According to r²SCAN+rVV10, Al2CoFe (P4/mmm) (P4/mmm-ordered, unlike-pair fraction 67%) (remark: doubtful) has a volume per atom of 11.7 Å3/atom.

When Fe0.4Ni0.6 (alloy, Fm-3m) is measured, the saturation moment per atom is 1.5 μB (magnetisation). According to DFT-r2SCAN, Fe2Ni3 (P4/mmm) has a largest atomic magnetic moment of 3.16 μB, a saturation magnetization of 1.67 T, an absolute spin polarisation at the Fermi level of 47 % and a lowest energy among non-FM spin configurations, referenced to FM of 24 meV per magnetic atom.

At the DFT-r2SCAN level, O6OsSrTe (P312) shows a mean local plus induced spin moment per Os atom of 2 μB.

At the r²SCAN+rVV10 level, C3H8N2S2 (P21/c) shows an E_hull of 107 meV/atom, an atomization energy per atom of 4.01 eV atom⁻¹ and a D_calc of 1.52 g/cc.

According to DFT-PBEsol, the (001) surface plane of Ga5Ni (I4/mcm) (treated as non-magnetic) has a work function φ of 4.63 eV.

At the r²SCAN+D3(BJ)-ATM+SOC level, AlCu4Mg3 (P4/mmm) shows an average DOS within approximately ±0.2 eV of the Fermi level of 0.251 states/eV per atom.

According to HISS, chalcopyrite GeMnP2 (r²SCAN-relaxed geometry) has a calculated band gap of 2.19 eV.

According to DFT-r2SCAN, NbRhRuTa (I-4m2) has a density of states at the Fermi level with spin-orbit coupling of 1.04 per eV per atom and an atomisation energy per atom including spin-orbit effects of 6.66 eV atom⁻¹.

At the DFT-r2SCAN level, CuFeS2 (I-42d) (at 300 K) shows a heat-carrier mean free path (median) of 220 nm, a median group velocity vg of the heat carriers of 2.5 km/s and a median τ of heat-carrying phonons of 85 ps.

At the DFT-r2SCAN level, beta-In2S3 shows a combined compliance S11 + S12 (0 K) of 16.3 1/TPa, a compliance coefficient S13 (0 K) of -10.5 1/TPa and a compliance coefficient S33 (0 K) of 27.3 1/TPa.

According to DFT-r2SCAN, the (110) surface plane of AlLiMoOs (F-43m) (film 10.6 angstroms in thickness) has a nearest-neighbor distance averaged over all atoms of 2.555 Å, an extent of the slab's atomic coordinates along the surface normal of 10.52 Å and a shortest interatomic contact of 2.473 Å.

At the DFT-r2SCAN level, NdNiSn (Pnma) shows an average Nd Bader charge of 1.42 e, an average Ni Bader charge of -0.75 e and an average Sn Bader charge of -0.67 e.